First-principles data

Li₂CN₂ in I4/mmm, +1% uniaxial strain along [001] by DFT-PBEsol => elastic constant C13 41.67 GPa, elastic constant C33 145.0 GPa, elastic constant C44 7.89 GPa, energy relative to the unstrained cell 0.326 meV/atom, uniaxial stress, positive in tension 1.021 GPa, Poisson's ratio (Hill average) 0.352
PdMg in P4/mmm by DFT-PBEsol => elastic constant C13 98.15 GPa, elastic constant C33 121.5 GPa, elastic constant C44 70.32 GPa, Poisson's ratio (Hill average) 0.328, longitudinal speed of sound in a polycrystal 4.827 km/s, transverse speed of sound in a polycrystal 2.444 km/s
InScN₂ in R3m by DFT-PBEsol => elastic constant C13 90.55 GPa, elastic constant C33 228.1 GPa, elastic constant C44 35.02 GPa, Poisson's ratio (Hill average) 0.354, longitudinal speed of sound in a polycrystal 6.201 km/s, transverse speed of sound in a polycrystal 2.946 km/s
RuCoGa₂ in P4/mmm by DFT-PBE => elastic constant C13 146.7 GPa, elastic constant C33 292.1 GPa, elastic constant C44 99.33 GPa, Poisson's ratio (Hill average) 0.303, longitudinal speed of sound in a polycrystal 5.671 km/s, transverse speed of sound in a polycrystal 3.016 km/s
NbMo2 in P-3m1 by DFT-PBEsol => elastic constant C13 193.8 GPa, elastic constant C33 339.6 GPa, elastic constant C44 124.5 GPa, Drude plasma energy (mean over directions) 8.169 eV, Drude plasma energy (in the basal plane) 8.087 eV, Drude plasma energy (along c) 8.329 eV
T2-MgAl2C2 in P-3m1 by DFT-PBEsol => elastic constant C13 48.40 GPa, elastic constant C33 228.3 GPa, elastic constant C44 89.35 GPa, Poisson's ratio (Hill average) 0.221, longitudinal speed of sound in a polycrystal 9.424 km/s, transverse speed of sound in a polycrystal 5.642 km/s
ScInAlN3 in P3m1 by DFT-PBEsol => elastic constant C13 99.82 GPa, elastic constant C33 439.1 GPa, elastic constant C44 112.4 GPa, Poisson's ratio (Hill average) 0.251, longitudinal speed of sound in a polycrystal 8.044 km/s, transverse speed of sound in a polycrystal 4.639 km/s
MgHgS₂ in P4̄m2, -1% uniaxial strain along [001] by DFT-PBEsol => elastic constant C13 51.98 GPa, elastic constant C33 63.04 GPa, elastic constant C44 23.94 GPa, energy relative to the unstrained cell 0.169 meV/atom, uniaxial stress, positive in tension -0.228 GPa, Poisson's ratio (Hill average) 0.372
rutile GeO₂, at 6 GPa by DFT-PBEsol => elastic constant C13 188.9 GPa, elastic constant C33 568.4 GPa, elastic constant C44 150.6 GPa, Poisson's ratio (Hill average) 0.281; vs experimental value: GeO2 (P42/mnm) at ambient pressure: C13 = 187.4 GPa (single crystal, ultrasonics); GeO2 (rutile structure, P42/mnm) at ambient pressure: C33 = 599.4 GPa (298 K), C44 = 161.5 GPa (298 K); GeO2 (tetragonal, P42/mnm) at ambient pressure: Poisson's ratio = 0.26
RuCuNb₂ in P4/mmm by DFT-PBEsol => elastic constant C13 189.3 GPa, elastic constant C33 243.2 GPa, elastic constant C44 75.03 GPa, Poisson's ratio (Hill average) 0.382, longitudinal speed of sound in a polycrystal 5.412 km/s, transverse speed of sound in a polycrystal 2.365 km/s
HfWN in P3m1 by DFT-r2SCAN => elastic constant C13 191.0 GPa, elastic constant C33 468.6 GPa, elastic constant C44 127.8 GPa, Drude plasma energy (mean over directions) 5.143 eV, Drude plasma energy (in the basal plane) 4.930 eV, Drude plasma energy (along c) 5.544 eV
YTe in P-6m2 by DFT-PBEsol => elastic constant C13 47.93 GPa, elastic constant C33 142.8 GPa, elastic constant C44 62.06 GPa, Poisson's ratio (Hill average) 0.257, longitudinal speed of sound in a polycrystal 4.303 km/s, transverse speed of sound in a polycrystal 2.462 km/s